DFT results

| Formula | Symmetry | Case | Functional | Result | experimental value |
|---|---|---|---|---|---|
| monoclinic Fe2Y2CSi2 | C2/m, No. 12 | under 3 GPa pressure | DFT (r2SCAN) | lowest optical phonon at the zone centre (negative if imaginary) 152.8 cm⁻¹ | - |
| rhombohedral Zn3Mg2SSe4 | R3m, No. 160 | (10-10)-plane biaxial strain: +1.6%, cell clamped out of plane | PET-OMat-S (machine-learned potential) | lowest optical phonon at the zone centre (negative if imaginary) 36.71 cm⁻¹ | - |
| cubic monocalcium silicate perovskite | - | under biaxial strain of +3% in the (110) plane | hybrid DFT (HSE06) | lowest optical phonon at the zone centre (negative if imaginary) 170.1 cm⁻¹ | - |
| tetragonal Fe2LaSi2 | I4/mmm, No. 139 | - | hybrid DFT (HSE06) | lowest optical phonon at the zone centre (negative if imaginary) 131.6 cm⁻¹ | - |
| trigonal ZrTlLiF6 | P312, No. 149 | under biaxial strain of -1.5% in the (0001) plane | DFT-PBEsol | lowest optical phonon at the zone centre (negative if imaginary) 48.57 cm⁻¹; mean electronic relative permittivity 2.409; long-wavelength refractive index (mean over directions) 1.552; birefringence (extraordinary less ordinary index) 0.032 | - |
| tetragonal HgMgSi2Sb4 | I-4, No. 82 | - | PET-MAD-S 1.6 (machine-learned potential) | lowest optical phonon at the zone centre (negative if imaginary) 39.16 cm⁻¹ | - |
| monoclinic Al2InAs2Sb | Cm, No. 8 | - | hybrid DFT (HSE06) | lowest optical phonon at the zone centre (negative if imaginary) 64.89 cm⁻¹ | - |
| rhombohedral BaTiO3 | R3m | - | DFT-PBEsol | lowest optical phonon at the zone centre (negative if imaginary) 163.4 cm⁻¹; mean lattice thermal conductivity at 300 K 6.123 W/(m K); lattice thermal conductivity across the c axis at 300 K 6.181 W/(m K); lattice thermal conductivity along the c axis at 300 K 6.008 W/(m K); mean lattice thermal conductivity at 300 K with a single isotope of each element 6.147 W/(m K) | BaTiO3 (P4mm): thermal conductivity = 6.2 W/(m K) (300 K), thermal conductivity = 5.5 W/(m K) (in the basal plane, 300 K, steady state), thermal conductivity = 2.6 W/(m K) (single crystal, along c, 295 K, frequency-domain thermoreflectance) |
| hexagonal Cu3Ni2Zr | P6/mmm, No. 191 | - | DFT-PBEsol | lowest optical phonon at the zone centre (negative if imaginary) 40.99 cm⁻¹ | - |
| hexagonal Co3ScB2 | P6/mmm, No. 191 | +2% axial strain in the [11-20] direction | DFT-PBEsol | lowest optical phonon at the zone centre (negative if imaginary) 157.6 cm⁻¹ | - |
| monoclinic Ga2InNAs2 | Cm, No. 8 | - | PET-OMat-S (machine-learned potential) | lowest optical phonon at the zone centre (negative if imaginary) 59.58 cm⁻¹ | - |
| Ir2NiPt2 | R-3m | - | PET-OMat-S (machine-learned potential) | lowest optical phonon at the zone centre (negative if imaginary) 55.85 cm⁻¹ | - |